Simulation summary

Crystal & Symmetry & System & Functional & Remark & Result & measured \\
\hline
RuBrCl3 & C2/m & - & r2SCAN+rVV10 & - & m_e* at 2° from c 1.9 mₑ; conduction-band effective mass along b 3.9 mₑ; m_n* at 2° to the bc-plane normal 7.2 mₑ & - \\
La3YSc4O12 & Pm & absolute temperature 300 K & r²SCAN & - & cutoff frequency for 50% of the phonon heat transport 54 cm^-1; cutoff frequency for 90% of the phonon heat transport 223 cm^-1 & - \\
VCoAl & Cmcm & - & r2SCAN + SOC & - & V orbital moment for magnetization along the a axis 0.000 μB; orbital magnetic moment of vanadium with spins along c -0.002 μB & - \\
UO2F2 & R-3m & two-dimensional (2D) nanosheet, 2-layer & rVV10+SOC & - & cleaving energy 0.26 J m⁻² & - \\
Cd4SSe2Te & P-4m2 & - & PBE0 & - & calculated E_g 2.05 eV & - \\
MgCoAs & Pnma & - & r²SCAN & - & D(E_F) 0.46 per eV per atom & - \\
RhIrPt6 & C2/m & - & r²SCAN & - & atomic volume 15.0 A^3/atom & - \\
MgTiO3 & C2/m & - & HSE & - & calculated E_g 5.21 eV & MgTiO3 (geikielite, R-3): band gap = 3.7 eV \\
Ba7BiSe5 & Cmcm & - & r2SCAN+rVV10 & - & magnetic moment per atom 0.08 Bohr magnetons per atom & - \\
KNaLiAs & R3m & - & r²SCAN & - & ΔE_f -0.58 eV/atom & - \\
Cr5Fe3 & Cmmm & (010) surface, 3.9 Å film & GGA-PBEsol & doubtful: the cells may be in different spin or electronic states, so their differences needn't come from the stated change & mean density of states in a window of roughly ±0.2 eV centred on E_F 1.183 states/eV per atom; spin polarisation in the vicinity of the Fermi level -14.71 %; largest local magnetic moment (spin contribution) 2.547 μB & - \\
ScHfAu & P4mm & - & r²SCAN & - & Sc 3d projected DOS at the Fermi level (states/eV per Sc atom) 0.87; Hf 5d projected DOS at the Fermi level (states/eV per Hf atom) 0.70; Au 5d projected DOS at the Fermi level (states/eV per Au atom) 0.088 & - \\
HfRuGe & Ima2 & - & r²SCAN & - & density ρ 12.07 g/cm³; mean NN distance 2.598 angstrom; unit-cell edge length a 7.447 angstrom; unit-cell edge length b 11.59 angstrom; c 6.733 angstrom; shortest Ru nearest-neighbor distance 2.495 angstrom & - \\
Pb2Mn3(HPO4)2(PO4)2 & P2_1/c & - & HSE & - & calculated E_g 4.76 eV & - \\
Ag2PdO2 & Immm & - & r²SCAN & - & atomic volume 13.7 A^3/atom & volume = 13.56 Å³/atom (diffraction) \\
Bi3IrS6 & P2_1/m & - & r2SCAN shifted to the HSE06 gap + SOC & - & long-wavelength refractive index 3.51; ε_∞ 12.4; RI at 589 nm 4.14; long-wavelength Δn 0.255; Δn at 589 nm 0.435; photon energy at which the direct absorption coefficient reaches 1 μm⁻¹ 1.29 eV & - \\
Y5PtCu2 & I4/mcm & - & r²SCAN & - & Y 4d projected DOS at the Fermi level (states/eV per Y atom) 1.14; Pt 5d projected DOS at the Fermi level (states/eV per Pt atom) 0.17; Cu 3d projected DOS at the Fermi level (states/eV per Cu atom) 0.12 & - \\
MgIn2Se2Te2 & P1 & - & r²SCAN & - & lowest zone-centre optic mode frequency (negative when imaginary) 56.99 cm^-1; ε_∞ (isotropic average) 6.651; long-wavelength refractive index n_∞ averaged over polarisation directions 2.579 & - \\
Sr2SnTe3Se & Ama2 & - & GGA-PBEsol & - & atomic volume 34.4 A^3/atom & - \\
PbGe4Se5 & C2/m & - & r²SCAN & - & average net Bader charge per Pb atom 0.92 e; average net Bader charge per Ge atom 0.73 e; average net Bader charge per Se atom -0.77 e & - \\
(100)-oriented double perovskite Ba2NiMoO6 surface & - & terminated by a half layer of Ba over O, from the bulk band edges & r2SCAN+U & - & surface IP 3.89 eV & - \\
X2-Lu2SiO5 & C2/c & - & r²SCAN & - & % change in a per 1% change in cell volume 0.14; Δb/b (%) per 1% ΔV/V 0.38; Δc/c_0 in percent at a ΔV/V_0 of 1% 0.42 & - \\
LiRuAs & P-62m & - & GGA-PBEsol & - & ΔE_f -0.40 eV/atom & - \\
KAuCl2 & R-3m & - & r²SCAN & - & lowest zone-centre optic mode frequency (negative when imaginary) 79.89 cm^-1 & - \\
Ba2CuTe2F2 & P-4m2 & - & r2SCAN+rVV10 & - & magnetic moment per atom 0.00 Bohr magnetons per atom & - \\
FeTiF6 & Immm & - & r2SCAN+U & - & Fe-site V_zz 20.5 ×10²¹ V/m²; η of the EFG at Fe 0.05; Ti-site V_zz -1.01 ×10²¹ V/m²; η of the EFG at Ti 0.23; magnitude of the Ti quadrupole coupling constant 6.05 MHz; highest NQR transition frequency for Ti 1.29 MHz & - \\
In3AsS3 & Cm & - & HSE06 + SOC & - & intrinsic σ/τ at 900 K 0.0033 ×10¹⁸ per Ω m s & - \\
Pd7InS2 & I4/mmm & - & r²SCAN & - & sulfur 3p occupation number per atom 4.4; centre of gravity of the occupied S 3p states with respect to the Fermi energy -5.93 eV & - \\
CaLaRu2Si4 & Pm & - & r²SCAN & - & magnitude of the La quadrupole coupling constant 7.05 MHz; highest NQR transition frequency for La 1.44 MHz & - \\
Sc3Ir2 & P-3m1 & - & r²SCAN & - & intensity reflection coefficient at 450 nm 50 %; intensity reflection coefficient at 550 nm 53 %; intensity reflection coefficient at 633 nm 49 %; intensity reflection coefficient at 650 nm 48 % & - \\
(001)-oriented Cu2CdGeTeSe3 surface & Cm & terminated by a half layer of Cu over TeSe, from the bulk band edges & r2SCAN+rVV10 & - & surface IP 4.58 eV & - \\
C9H3Cl2NO2S & C2/c & P = 4.5 GPa & r2SCAN+D3(BJ) & doubtful & hole eff. mass (directional harmonic avg.) 3.581 mₑ & - \\